DFT results

With r2SCAN+rVV10, we obtain for triclinic PtSc2S4 (P-1) a density of 4.82 g/cm3, a formation energy with respect to competing phases of 132 meV atom⁻¹ and a cohesive energy per atom of 5.43 eV/atom. With GGA-PBEsol, we obtain for cubic In6Al2O (Fm-3m) a cell volume per atom of 22.2 A^3/atom. Calculations on tetragonal TaBiO5 (P4/n) with r2SCAN+D3(BJ) yield an effective mass of electrons of 0.50 mₑ. Calculations on tetragonal CaIr2Ga2 (P4/nmm) with r²SCAN yield an orbital-resolved DOS at EF for Ca 3d (eV⁻¹ per Ca atom) of 0.14, an orbital-resolved DOS at EF for Ir 5d (eV⁻¹ per Ir atom) of 0.34, an orbital-resolved DOS at EF for Ga 4s (eV⁻¹ per Ga atom) of 0.049 and an orbital-resolved DOS at EF for Ga 4p (eV⁻¹ per Ga atom) of 0.25. Calculations on trigonal NaTlMnBr6 (P312) with r2SCAN+U+rVV10 shifted to the HSE06 gap yield a theoretical absorption edge offset above Eg of 0.38 eV, a direct optical absorption onset E_onset at 10 μm⁻¹ of 1.92 eV, a direct absorption coefficient at 589 nm of 17 per μm and a η_max of an ideal 0.5 μm thick solar cell (direct transitions only) of 23.2 %. With r2SCAN+rVV10, we obtain for monoclinic C8H10BrN3O2 (Cc) a cell volume per atom of 9.6 A^3/atom. As measured, it has a volume of 9.86 Å³/atom (100 K, diffraction). With r2SCAN+rVV10, we obtain for rhombohedral ordered Mg0.8Zn0.2Se (R3m) an effective mass of electrons of 0.21 mₑ. Calculations on n-type carriers in monoclinic CuBSeS (Cc) with r2SCAN+SOC yield a maximum S²σ/τ at 300 K of 9.2 ×10¹⁰ W/(m K² s), a maximum S²σ/τ at 600 K of 28 ×10¹⁰ W/(m K² s) and a maximum S²σ/τ at 900 K of 50 ×10¹⁰ W/(m K² s). Calculations on triclinic Y2Cu(SO4)2(TeO3)2 (P-1) with r²SCAN yield a bulk modulus B0 of 59 GPa. With r2SCAN with HSE06 band edges, we obtain for ZrGe2 on GaN(000-1) (remark: this method failed its lab check) an n-type barrier height of 1.32 eV and a p-type barrier height of 1.83 eV. Calculations on C2N2S3 (Pnma) with HSE06+D3(BJ) (remark: without LO-TO splitting) yield a maximum zone-center phonon frequency (no LO-TO splitting) of 2267 1/cm. With r²SCAN, we obtain for hexagonal Ca2Ag6Ga3 (P-62m) a product of resistivity and electron mean free path along the least favourable axis of 19.0 ×10⁻¹⁶ Ω m².